Simulation summary

Rh2AgNi (space group I4/mmm) was studied in PET-OMat-S (machine-learned potential), where its lowest zone-center optical phonon frequency (negative if imaginary) equals 142.9 cm^-1.
Within r2SCAN+rVV10, Ra2P2Se6 (space group P21/c) is found to have a volumetric mass density of 5.55 g/cm3, a formation energy with respect to competing phases of -69 meV per atom and an energy of cohesion of 3.85 eV atom⁻¹.
Within PET-OMat-S (machine-learned potential), Fe6LiGe4 (space group R-3m) ((0001)-plane biaxial strain: +0.75%) is found to have a cell volume per atom of 13.1 Å^3/atom. In the lab, unstrained Fe6LiGe4 (R-3m) shows a volume of 13.13 Å³/atom (diffraction).
Within r2SCAN, PtIr2Fe2Mn (space group C2/m) is found to have a volumetric mass density of 14.90 g/cm3, an energy of cohesion of 5.72 eV atom⁻¹ and a D(EF) of 0.528 per eV per atom.
Within r2SCAN, In5Ho3 (space group Cmcm) is found to have a volumetric mass density of 8.78 g/cm3, a formation energy with respect to competing phases of -22 meV per atom and a D(EF) of 0.45 per eV per atom.
MgFe2O4 (magnesium ferrite) (space group P2_1/c) was studied in r2SCAN+U, where its total magnetic moment per atom equals 0.00 μB per atom. Experiment gives MgFe2O4 (spinel, Fd-3m) a saturation moment per atom of 0.157 μB (0 K).
defect chalcopyrite zinc gallium selenide was studied in PET-OMAD-S (machine-learned potential), where its c44 equals 37.34 GPa, its largest normal-mode wavenumber at the simulation cell's Brillouin-zone center equals 253.3 cm^-1, its νH equals 0.230, its polycrystalline longitudinal elastic wave velocity vl equals 3.820 km s⁻¹, its shear sound speed (polycrystalline) equals 2.263 km s⁻¹ and its Debye temperature derived from elastic moduli equals 260.5 K.
Within r2SCAN, CoYSi (space group Pnma) is found to have a bulk modulus K of 98 GPa.
Within r2SCAN, hexagonal CsMgCl3 (space group P63/mmc) is found to have a calculated band gap of 6.08 eV. When it is measured, the band gap is 8.5 eV.
An atomically thin sheet of CdI2-type platinum(IV) oxide (4L) was studied in PET-OMat-S+D3(BJ) (machine-learned potential), where its cleavage energy equals 0.48 J/m2.
Within r2SCAN, YSr2SbO6 (space group R-3) is found to have a m*_DOS,e of 0.43 mₑ, a smallest principal value of the conduction-band effective mass tensor of 0.42 mₑ, a m*e along the heaviest axis of 0.45 mₑ, an energy separation to the next conduction band at the CBM of 1.53 eV, a DOS effective mass md* for holes of 8.74 mₑ and a hole effective mass in the lightest direction of 3.10 mₑ.
Within LDA, rock salt scandium mononitride (space group Fm-3m) ([110] axis strained uniaxially by +2.4%) is found to have a cell volume per atom of 11.0 Å^3/atom. When unstrained ScN (Fm-3m) is measured, the volume is 11.46 Å³/atom (diffraction).
Within r2SCAN with spin-orbit coupling, BiCaCs (space group P4/nmm) is found to have a VBM spin splitting (r2SCAN) of 0.000 meV, a Rashba parameter at the VBM (r2SCAN) of 0.00 eV Å, a CB-edge spin splitting Δc from r2SCAN of 0.000 meV, an αR (CBM, r2SCAN) of 0.00 eV Å and a valley splitting energy at the top of the valence band with the r2SCAN meta-GGA of 0.000 meV.
Within r2SCAN+U, MnLi2KF6 (space group P-1) is found to have a cell volume per atom of 13.1 Å^3/atom.
FeBrCl (space group P2/m) was studied in r2SCAN+rVV10, where its volumetric mass density equals 4.10 g/cm3 and its energy of cohesion equals 3.49 eV atom⁻¹.
Within r2SCAN, CsN3 (cesium azide) (space group R-3m) is found to have a calculated band gap of 4.43 eV.
NeLaOBr (space group P4/nmm) was studied in r2SCAN+rVV10, where its volumetric mass density equals 4.56 g/cm3, its formation energy with respect to competing phases equals 41 meV per atom and its energy of cohesion equals 4.62 eV atom⁻¹.
Within LDA, Rb3CsBr4 (space group Pm-3m) is found to have a ΔEf of -2.17 eV atom⁻¹.
HgCu2S2 (space group Amm2) was studied in r2SCAN, where its cell volume per atom equals 19.1 Å^3/atom.
Within self-consistent phonons (a learned potential corrected by r2SCAN, on DFT's structure as the potential relaxed it when warm), HfZrO4 (HZO) (space group P-4m2) (temperature: 300) is found to have a static frequency of the softest supercell mode at 300 K from SCPH with an r2SCAN-corrected MLIP of 30 cm^-1, a lowest static phonon frequency among unit-cell-doubling modes at 300 K from SCPH using an r²SCAN-corrected interatomic potential of 30 cm^-1, a static frequency of the lowest-lying zone-centre optic mode at 300 K by SCPH with an interatomic potential corrected to the r2SCAN level of 76 cm^-1, a static frequency of the softest zone-centre optic mode, when that mode is polar, from SCPH at 300 K using an r²SCAN-corrected interatomic potential of 76 cm^-1, an anharmonicity measure σ at 300 K from SCPH with an r2SCAN-corrected potential of 0.23 and a mean atomic volume at 300 K by SCPH with an r²SCAN-corrected machine-learned force field of 11.34 Å^3/atom.
CrB-type nickel monoboride (under an applied pressure of 3 GPa) was studied in PBEsol, where its unit-cell edge length a equals 2.880 Å, its unit-cell parameter b equals 7.285 Å, its unit cell dimension c equals 2.959 Å, its volumetric mass density equals 7.438 g/cm3, its ⟨dNN⟩ equals 1.929 Å and its d_min(Ni–first shell) equals 2.074 Å. Experimentally, NiB (CrB type, Cmcm) at ambient pressure has a density of 7.13 g/cm³. Experimentally, NiB (oC8, Cmcm) has a = 2.93 Å (on the paper's own axes).
Within r2SCAN+D4, NbI2Cl (space group C2/m) is found to have a calculated band gap of 0.40 eV.
Within HSE (33% exact exchange) defect energies in mass action, GaAs–AlAs alloy (45% AlAs) doped with Zn to 10^18.6 cm⁻³, grown at 520 °C, anion share 0.5 and a hydrogen partial pressure of 10^−3 bar, with a post-growth anneal at 350 °C is found to have a log10 hole carrier concentration (cm-3) of 18.27 and a chemical potential excess over saturation of -0.0179 eV.
Al2MnTe4 (space group Amm2) was studied in r2SCAN, where its maximum local magnetic moment equals 4.34 Bohr magnetons, its magnetic polarization J equals 0.00 T and its E(lowest non-FM order) − E(FM) equals -41.3 meV per magnetic atom.
TlLaSe4 (space group P4/n) was studied in r2SCAN, where its volumetric mass density equals 6.29 g/cm3, its formation energy with respect to competing phases equals 16 meV per atom and its energy of cohesion equals 3.81 eV atom⁻¹.
Within PBEsol with the coupling to phonons, AgTcTi2 (space group P4/mmm) is found to have a linear specific heat coefficient of 15.26 mJ/(mol K²).
Ag4KF4 (space group Cmmm) (spin polarization neglected) was studied in r2SCAN, where its ΔEf equals -1.45 eV atom⁻¹.
SnAuPdSb (space group P3m1) was studied in PBEsol, where its ρ(300 K) equals 14.6 μΩ cm.
Within r2SCAN, PtRa (space group P6_3/mmc) is found to have a calculated band gap of 0.00 eV.
Within optB88-vdW, an atomically thin sheet of Sb4SeSTe4 (space group Pm) (1 ML) is found to have a cleavage energy of 0.36 J/m2.
BiMnMg (space group F-43m) was studied in PET-OMat-S (machine-learned potential), where its polycrystalline shear modulus in the Voigt-Reuss-Hill approximation equals 8.65 GPa, its VRH Young's modulus equals 24.25 GPa, its c11 equals 47.31 GPa, its c12 equals 38.16 GPa, its c44 equals 13.24 GPa and its νH equals 0.402.
MgLi9B9 (space group P-6m2) was studied in r2SCAN, where its ρ(300 K) equals 11.3 μΩ cm.